MoN2V [#149] by HSE => calculated band gap 0.00 eV
O7Ta2Th [#12] by GW (G0W0@r2SCAN) => calculated band gap 4.59 eV
CuNbO3 [#12] by HSE => calculated band gap 2.36 eV; vs experiment: band gap 2.0 eV (approximate value)
cubic perovskite O3PbZr by r2SCANh => calculated band gap 3.52 eV
BeCd3Se2Te2 [Pmm2], on the lattice of BeMg3Se2Te2 by HSE => calculated band gap 1.65 eV
Cs2KRbTe6 [#8] by MGGAC => calculated band gap 1.37 eV
Ir3Sc5Y2 [#36] by r²SCAN => calculated band gap 0.00 eV
As2Ba2Cd [#72] by WC => calculated band gap 0.84 eV
ScHfIn [I4mm] by r²SCAN => calculated band gap 0.00 eV
BaI4O12Pd [#1] by MS2 => calculated band gap 2.45 eV; vs experiment: band gap 1.97 eV (UV-vis diffuse reflectance)
SnSi3 [Pmma], -3% uniaxial strain along [001], other dimensions held by GGA-PBEsol => calculated band gap 0.00 eV
AlBaGeZn2 [#107] by GGA-PBEsol => calculated band gap 0.00 eV
BiIn2MgO6 [#146] by HSE => calculated band gap 0.78 eV
AgRhSnS3 [Cmcm] by HSE => calculated band gap 0.21 eV
AcAl4PtSi2 [#123] by r²SCAN => calculated band gap 0.00 eV
Rh3Sb [#194] by HSE => calculated band gap 0.00 eV
Er2Fe6Co6P7 [P-6] by r²SCAN (remark: 4f levels left out) => calculated band gap 0.00 eV
CdMgSSe [#29] by HSE => calculated band gap 2.79 eV
CrB-type BV, uniaxial strain ∥ [010]: -0.8% by LDA => calculated band gap 0.00 eV; vs experiment: unstrained BV (Cmcm): band gap 0 eV (metallic, no gap)
Cu2F7KTl2 [#139] by HSE => calculated band gap 2.63 eV
SbScSe3 [#11] by GW (G0W0@r2SCAN) => calculated band gap 1.45 eV
SbSe2Te [#1] by vdW-DF-cx => calculated band gap 0.18 eV
HfSe10Sn4 [#164] by HSE06+D3 => calculated band gap 1.23 eV
AsCa2CrO6 [#11] by HSE => calculated band gap 3.02 eV
BaNi3 [#166], (11-20)-oriented surface, film 10.2 angstroms in thickness by HSE => calculated band gap 0.00 eV
B4HfNb [#71] by r²SCAN => calculated band gap 0.00 eV
AsGaIn5P3Sb2 [#1] by HISS => calculated band gap 0.99 eV
Ba4O10Sn3 [#139] by HSE => calculated band gap 3.09 eV
AgCdF6Y [#174] by HSE => calculated band gap 4.35 eV
CuInTe2 [#122], -2.25% axial strain along [001] at fixed cross-section by r2SCAN0 => calculated band gap 1.91 eV; vs experiment: unstrained CuInTe2 (chalcopyrite, I-42d): band gap 0.95 eV (298 K)
ordered PbS0.8Se0.2 [#12], at the lattice parameters of Ca5S4Se by r2SCAN+rVV10 (remark: doubtful: the gap is so narrow that the bands may be crossed or inverted) => calculated band gap 0.05 eV
Bi2MgO6 [P42/mnm] by HSE => calculated band gap 1.09 eV; vs experiment: optical gap 1.8 eV (at an unstated temperature, on a degenerate n-type polycrystal)